Computed values

DFT-r2SCAN predicts that MnAg3Au12 (P4/mmm, #123) has a first-neighbor distance r(Au–Au) of 2.87 angstrom, a Mn–Au nearest-neighbor distance of 2.87 angstrom and an Ag–Au nearest-neighbor distance of 2.91 angstrom.
PET-OMat-S (machine-learned potential) gives the V_N^{0} defect in ordered Hf0.5Zr0.5N (P-6m2, #187) (vs. pure elements, 48 atoms/cell) a ΔE_f of 3.4 eV.
DFT-HSE06 predicts that TlAuS (Pmma, #51) has a calculated E_gap of 0.2 eV.
DFT-HSE06 gives Na2AlF6 (P21/c, #14) a calculated min. direct gap of 0.85 eV.
DFT-r2SCAN gives Ti5In2Bi (I4/mmm, #139) a ρ × λ (worst axis) of 42.6 ×10⁻¹⁶ Ω m².
r²SCAN+U gives Mn5Si3O12 (I41/a, #88) a cell volume per atom of 10 Å³/atom. Experimentally, Mn5Si3O12 (Ia-3d) has a volume of 10.40 Å³/atom (diffraction).
DFT-r2SCAN predicts that Sr6SnGeNF (F-43m, #216) has a formation enthalpy of -1.3 eV atom⁻¹.
DFT-r2SCAN predicts that the SrSn4(150) surface (Cmcm, #63) (outermost layer SrSn, subsurface 6 Sn) has a surface energy per unit area of 0.4 J/m².
DFT-r2SCAN predicts that HfRuPtGa (I-4m2, #119) has a 400–700 nm absorption cross section per volume of a sphere in water in the small-particle limit of 11 μm²/μm³ and a 700–1350 nm absorption cross section per volume of a sphere in water in the small-particle limit of 3.3 μm²/μm³.
r²SCAN+SOC predicts that NaHgBiS4 (I-4) has a cell volume per atom of 30 Å³/atom.
r²SCAN with HSE06 band edges predicts that the crystalline Ti3ScC4/a-HfO2 interface (remark: a learned potential made the glass; doubtful) has an E_F − E_v at the interface of 4.394 eV.
Boltzmann equation in PET-MAD, on a structure that the potential relaxed and DFT didn't predicts that AgCuZnSnSe4 (I-4) (temperature: 300) has a mean phonon thermal conductivity κ_ph at 300 K from the Peierls-Boltzmann equation with a learned interatomic potential of 1.75 W/(m·K), a MLIP-BTE lattice thermal conductivity κ_L in the best-conducting direction at 300 K of 1.80 W/(m·K), a lattice thermal conductivity along the least conductive direction at 300 K (BTE, machine-learned potential) of 1.64 W/(m·K), a MLIP-based Boltzmann-transport lattice thermal conductivity anisotropy (highest/lowest direction) at 300 K of 1.09, a mean lattice contribution to the thermal conductivity at 300 K with all elements monoisotopic (Boltzmann equation, machine-learnt potential) of 1.76 W/(m·K) and a mean ratio of phonon linewidth to phonon frequency at 300 K from the Boltzmann equation with MLIP force constants of 5.09 %.
r²SCAN+rVV10 predicts that amorphous 56SnO2-32.1ZnO-8.3ZrO2-3.6In2O3 (mol%) (remark: a learned potential made the glass) has a high-frequency relative permittivity (ε_∞) of 4.26 and a static relative permittivity of 16.8.
r²SCAN shifted to the HSE06 gap gives Sr2CuO2F2 (I4/mmm, #139) an absorption threshold for vertical transitions at α = 1 μm⁻¹ of 3.79 eV, a calculated offset of the absorption onset above the band gap of 0.86 eV, an absorption threshold for vertical transitions at α = 10 μm⁻¹ of 3.79 eV, an α_dir(589 nm) of 0.00 per μm and a photovoltaic efficiency limit of a 0.5 μm film from direct optical transitions of 0.2 %.
DFT-r2SCAN gives Ba3Ga2ZrO8 (P-3m1) a Pugh ratio (K/G) of 1.94, a longitudinal speed of sound of 5.52 km/s, a transverse speed of sound of 3.05 km/s, an average elastic wave velocity v_m of 3.40 km/s, a θ_D of 404 K and a minimum lattice thermal conductivity κ_min of 1.0 W/(m·K).
r²SCAN+rVV10 predicts that CuCr2O7·2H2O (P21/c, #14) has a local magnetic moment on Cu of 0.71 μ_B.
DFT-r2SCAN predicts that V6AlSb (Amm2, #38) has a cell volume per atom of 14 Å³/atom.
r²SCAN+U gives TlWO3 (I41/a) a theoretical density of 9.78 g/cc, an E_hull (compound itself excluded from the hull) of 41 meV atom⁻¹ and an electronic density of states at the Fermi level N(E_F) of 0.18 per eV per atom.
DFT-r2SCAN predicts that Mg2TiZn6 (P6/mmm, #191) has a Bader partial charge averaged over Mg sites of 1.57 e, a Bader partial charge averaged over Ti sites of 1.17 e and a Bader partial charge averaged over Zn sites of -0.72 e.
DFT-r2SCAN gives Y3CuGeS7 (P63) a maximum thickness-shear electromechanical coupling coefficient k² of 28.3 %, a maximum e_31,f of a clamped film of 1.88 C m⁻² and a largest piezoelectric energy harvesting (PEH) figure of merit of 17.4 GPa.
r²SCAN+U gives ZnFeGaO4 (Imma) a single-crystal elastic constant C44 of 103 GPa, a single-crystal elastic constant C55 of 107 GPa and a single-crystal elastic constant C66 of 53.3 GPa.
DFT-r2SCAN gives ZrFe (Pm-3m, #221) a color coordinate L* of 79, an a* value of 0.00, a CIE 1976 b* coordinate of 3 and a CIELAB chroma C* of 3.
DFT-r2SCAN gives ordered In0.5Al0.5P (P-4m2, #115) an energy above the hull (EAH) of 14 meV atom⁻¹, a cohesive energy per atom of 3.74 eV atom⁻¹ and a theoretical density of 3.68 g/cc.
DFT-r2SCAN gives Au3InBiSb (Cmmm, #65) ((1+1) SL) an average distance from Bi to its 6 nearest neighbors of 2.892 angstrom.
DFT-HSE06 predicts that CuRuF7 (Imma, #74) has an optical permittivity ε_opt of 2.45, a real part of the refractive index of 1.56, a birefringence Δn of 0.050, a below-gap reflectance of 0.048 and an electronic polarizability of 10.3 Å³ per formula unit.
r²SCAN+U predicts that CuFeHf2O6 (P21/c, #14) has a calculated min. direct gap of 0.78 eV.
DFT-r2SCAN predicts that rhombohedral Sb (biaxially strained by -1.5% in the (10-10) plane) has a lowest ω_opt(Γ) (< 0 if imaginary) of 97.73 cm⁻¹.
r²SCAN with HSE06 band edges gives a Ta2Se contact on ZnO(10-10) (remark: this method failed its lab check) an E_c − E_F at the interface of -0.24 eV and an E_F − E_v at the interface of 2.74 eV.
r²SCAN+rVV10 gives C14H12ClCuN2O4 (C2/c) a number of electrons in occupied 2p states per C atom of 2.4, a centroid of the occupied C 2p PDOS (E_VBM = 0) of -6.38 eV, a number of electrons in occupied 2p states per O atom of 4.3, a centroid of the occupied O 2p PDOS (E_VBM = 0) of -5.50 eV, a number of electrons in occupied 3p states per Cl atom of 5.7 and a centroid of the occupied Cl 3p PDOS (E_VBM = 0) of -2.33 eV.
HSEsol gives B2 RuAl (Pm-3m, #221) a modulus of elasticity in shear (isotropic) of 122 GPa, an orientation-averaged Young's modulus of 313 GPa, a ν (polycrystalline) of 0.280, an elastic stiffness coefficient c11 of 375 GPa, an elastic stiffness coefficient c12 of 167 GPa and an elastic stiffness coefficient c13 of 167 GPa. Experimentally, RuAl (Pm-3m) has a shear modulus of 106 GPa (polycrystal, experimental column of Table 8), a Young's modulus of 271 GPa (polycrystal, experimental column of Table 8) and a Poisson's ratio of 0.28 (polycrystal, experimental column of Table 8).
r²SCAN+rVV10 gives K4La3NpTe8 (R-3m, #166) an in-plane (ab) electron effective mass of 0.58 m0 and a c-axis electron effective mass of 0.83 m0.
r²SCAN shifted to the HSE06 gap gives HfZrIr2As2 (Pm) a refractive index in the long-wavelength limit of 4.03, an optical permittivity ε_opt of 16.2, a real part of the complex refractive index at 589 nm of 4.31, a Δn (long-wavelength limit) of 0.001, a Δn at 589 nm of 0.027 and an absorption threshold for vertical transitions at α = 1 μm⁻¹ of 0.65 eV.